First-principles data

Within DFT-r2SCAN, the elpasolite Cs2NaBiF6(111) surface (outermost layer a half layer of Na, subsurface CsF3) is found to have a surface energy per unit area of 0.4 J m⁻².
Within DFT-HSE06, monoclinic MnGeF6 (space group P21/c) is found to have a theoretical bandgap of 5.2 eV.
tetragonal BaLaPt2 (space group P4/mmm) was studied in DFT-r2SCAN, where its mean interband ε″ (800–2500 nm) equals 9.3.
Mn2FeGaO6 (space group P1) was studied in r2SCAN+U, where its V/N equals 10 Å^3/atom.
Within DFT-r2SCAN, monoclinic Rb2K2Ag2AsP (space group Pm) is found to have a V/N of 31 Å^3/atom.
V2Cr3Ge (space group P63/mmc) was studied in DFT-r2SCAN, where its unscreened free-carrier plasma energy ħω_p equals 2.51 eV, its lowest volume plasmon energy Ep equals 21.00 eV, its fraction of incident sunlight absorbed by an opaque specimen equals 37 %, its visible transmittance T_vis at a film thickness of 10 nm equals 13 %, its hyperbolic window width equals 0.00 eV and its mean interband ε″ (800–2500 nm) equals 56.
Within r2SCAN+rVV10, cubic Ba4Ge2Te3 (space group F-43m) is found to have a K0 of 21 GPa.
rhombohedral LaInS2 (space group R-3m) (under biaxial strain of +3% in the (0001) plane) was studied in DFT-HSE06, where its theoretical bandgap equals 2.2 eV.
Within DFT-r2SCAN, SrSO4 (space group P6422) is found to have an electron effective mass for density of states calculations of 0.62 m_0, a conduction band effective density of states Nc at 300 K of 1.2e+19 per cm³, a splitting between the lowest and second-lowest conduction bands of 1.90 eV, a hole effective mass mp* of 6.7 m_0, a hole density-of-states effective mass of 5.5 m_0 and a valence-band effective DOS at 300 K of 3.2e+20 per cm³.
thallium mononitrate-III was studied in DFT-r2SCAN, where its average volume of thallium atoms by Bader partitioning equals 28.1 Å³, its average volume of nitrogen atoms by Bader partitioning equals 5.2 Å³ and its average volume of oxygen atoms by Bader partitioning equals 14.0 Å³.
Within DFT-r2SCAN, the (001) face of La-123 (LaBCO) (outermost layer Ba, subsurface O) is found to have a vacuum work function of 2.1 eV.
Within DFT-r2SCAN, SrMg3Zn (space group P21/m) (remark: elastically unstable) is found to have a stiffness coefficient c46 of -6.1 GPa.
Within PBEsol+D3(BJ), tetragonal SrMgGa2Al (space group I-4m2) is found to have a formation enthalpy of -0.4 eV per atom.
Experiment gives unstrained SnS2 (P-3m1) a smallest direct gap of 2.88 eV (optical measurement). 2H-SnS2 (space group P-3m1) (+3.6% shear strain between [0001] and [11-20]) was studied in DD-r2SCANH, where its theoretical minimum direct band gap equals 2.981 eV.
melt-quenched amorphous HfScAlON (27.1 at.% Hf, 11.3 at.% Sc, 2 at.% Al, 29.7 at.% O and 29.7 at.% N) was studied in r2SCAN+rVV10 (remark: a learned potential made the glass), where its isochoric specific heat capacity from harmonic phonons at 100 K equals 0.124 J g⁻¹ K⁻¹, its isochoric specific heat capacity from harmonic phonons at 150 K equals 0.185 J g⁻¹ K⁻¹, its isochoric specific heat capacity from harmonic phonons at 200 K equals 0.234 J g⁻¹ K⁻¹, its isochoric specific heat capacity from harmonic phonons at 250 K equals 0.271 J g⁻¹ K⁻¹, its isochoric specific heat capacity from harmonic phonons at 300 K equals 0.298 J g⁻¹ K⁻¹ and its isochoric specific heat capacity from harmonic phonons at 400 K equals 0.333 J g⁻¹ K⁻¹.
The point defect Eu_{Mg} in orthorhombic MgSnAsP (space group I212121) was studied in r2SCAN+rVV10 with HSE06 band edges, where its number of unpaired electrons in the +1 charge state equals 6 and its number of unpaired electrons in the 0 charge state equals 7.